BiIn₂SbTe₆ [#8], +6.75% shear strain between [100] and [010] by LDA (remark: doubtful: the k-mesh, or the interpolation on it, may be too coarse) → density of states within about 0.2 eV of the Fermi energy 0.122 states/eV per atom
Zr4CN3 [P4/mmm], (110) surface, 9.2 Å film by MVS → density of states within about 0.2 eV of the Fermi energy 0.271 states/eV per atom
OsTlOCl₄ [#12], atomically thin sheet, 2 layers by mBEEF → density of states within about 0.2 eV of the Fermi energy 0.470 states/eV per atom
NiRhAl₂ [#156], on the lattice of NiCuAl2 by r²SCAN → density of states within about 0.2 eV of the Fermi energy 0.570 states/eV per atom, mean Fermi velocity ⟨v_F⟩ 4.218 10⁵ m/s, polarization-averaged intraband plasma energy 5.259 eV, ab-plane unscreened plasma frequency 5.865 eV, Drude ħω_p (c-axis component) 3.766 eV, mean ρ_0 × λ over crystal directions 9.374 10⁻¹⁶ Ω m²
V₂NiSi₂ [#71] by HSE06 → density of states within about 0.2 eV of the Fermi energy 0.266 states/eV per atom
TaV2C2 [Immm] by r²SCAN → density of states within about 0.2 eV of the Fermi energy 0.455 states/eV per atom
TiSe2 [R-3m] by rMS-RPBEl → density of states within about 0.2 eV of the Fermi energy 0.240 states/eV per atom, mean Fermi velocity ⟨v_F⟩ 3.464 10⁵ m/s
SnFe₃ [#221] by r²SCAN → density of states within about 0.2 eV of the Fermi energy 0.411 states/eV per atom, mean Fermi velocity ⟨v_F⟩ 5.576 10⁵ m/s, electron spin polarization in an energy window around E_F -15.53 %, largest atomic spin magnetic moment 2.764 μ_B [experimental value: SnFe3 (P63/mmc): ordered moment = 2.27 μB (single crystal, for Fe, 2 K, SQUID saturation magnetisation per Fe)]
yttrium nickel borocarbide (YNi₂B₂C) [#139] by HSE06 → density of states within about 0.2 eV of the Fermi energy 0.380 states/eV per atom
SrCaPt2Ga [Imm2], -1.5% biaxial strain in the (010) plane, other dimensions held by HSEsol → density of states within about 0.2 eV of the Fermi energy 0.274 states/eV per atom, strain energy 5.954 meV/atom, average of the two in-plane principal stresses (tension taken as positive) -2.994 GPa
TiRh₄Pt [#216] by HSE06 → density of states within about 0.2 eV of the Fermi energy 0.816 states/eV per atom
Sc₄BBi₂(001) surface [#139], 7.5 Å film by r²SCAN → density of states within about 0.2 eV of the Fermi energy 0.764 states/eV per atom
Mg₃NbIr₄ [#123] by r²SCAN → density of states within about 0.2 eV of the Fermi energy 0.215 states/eV per atom
Ta4Mo [I4/m], (100) surface, 14.6 Å film by HSE06 → density of states within about 0.2 eV of the Fermi energy 0.775 states/eV per atom
InBPAs [R3m] by r²SCAN → density of states within about 0.2 eV of the Fermi energy 0.244 states/eV per atom, mean Fermi velocity ⟨v_F⟩ 7.509 10⁵ m/s
Ir₈Pt(100) surface [#139], 8.1 Å film by HSE06 → density of states within about 0.2 eV of the Fermi energy 0.913 states/eV per atom
RuIr [#164], -2% biaxial strain in the (0001) plane by PBEsol (remark: doubtful: the average over energy may be far from the value at the Fermi level itself, and can even change the other way) → density of states within about 0.2 eV of the Fermi energy 0.873 states/eV per atom
Pt₂PbGe₂ [#194] by r²SCAN → density of states within about 0.2 eV of the Fermi energy 0.358 states/eV per atom
tantalum monoboride (TaB) [#63] by mTASK → density of states within about 0.2 eV of the Fermi energy 0.187 states/eV per atom, mean Fermi velocity ⟨v_F⟩ 7.229 10⁵ m/s
CdI2-type zirconium ditelluride, +3% uniaxial strain along [1-100] by rVV10 → density of states within about 0.2 eV of the Fermi energy 0.303 states/eV per atom, mean Fermi velocity ⟨v_F⟩ 3.863 10⁵ m/s, strain energy 5.019 meV/atom, uniaxial stress (tension positive) 1.758 GPa
copper germanium telluride (Cu₂GeTe₃) [#44], -1.5% uniaxial strain along [001] by optB86b-vdW → density of states within about 0.2 eV of the Fermi energy 0.184 states/eV per atom
Tl₂VF₆ [#225], -0.8% uniaxial strain along [111] by r²SCAN (remark: doubtful: the cells may be in different spin or electronic states, so their differences needn't come from the stated change) → density of states within about 0.2 eV of the Fermi energy 0.592 states/eV per atom, largest atomic spin magnetic moment 0.872 μ_B, strain energy -8.357 meV/atom
SrW₂Si₂C [#123] by LAK → density of states within about 0.2 eV of the Fermi energy 0.386 states/eV per atom
La₃Mn₂N₅(100) surface [#71], 5.4 Å film by LDA (remark: not the ground state) → density of states within about 0.2 eV of the Fermi energy 0.501 states/eV per atom, electron spin polarization in an energy window around E_F 29.18 %, largest atomic spin magnetic moment 2.591 μ_B
AuMg4 [I4/mmm] by r²SCAN → density of states within about 0.2 eV of the Fermi energy 0.320 states/eV per atom
SrPdAl₃ [#107], +3.38% shear strain between [001] and [110] by vdW-DF3-opt1 → density of states within about 0.2 eV of the Fermi energy 0.458 states/eV per atom, strain energy 2.841 meV/atom, τ_shear 1.329 GPa
Cd3HgSTe3 [R3m], on the lattice of Pb3HgSTe3 by PBEsol (remark: doubtful: a control may not isolate what it is meant to, or may not be quite as described) → density of states within about 0.2 eV of the Fermi energy 0.377 states/eV per atom
A15 trivanadium silicide [#223] by AM05 → density of states within about 0.2 eV of the Fermi energy 1.553 states/eV per atom
Ca₂Ni₃CuSiGe [#156] by SOGGA → density of states within about 0.2 eV of the Fermi energy 0.516 states/eV per atom
sodium tetrafluoroaurate (NaAuF₄) [#123] by SG4 → density of states within about 0.2 eV of the Fermi energy 0.159 states/eV per atom
BaPtZnIn [#160], -0.75% uniaxial strain along [0001] by PBEsol → density of states within about 0.2 eV of the Fermi energy 0.505 states/eV per atom, mean Fermi velocity ⟨v_F⟩ 4.785 10⁵ m/s, strain energy 0.301 meV/atom, uniaxial stress (tension positive) -0.383 GPa
ZrSi₂Ge [#139] by rev-vdW-DF2 → density of states within about 0.2 eV of the Fermi energy 0.537 states/eV per atom, mean Fermi velocity ⟨v_F⟩ 5.516 10⁵ m/s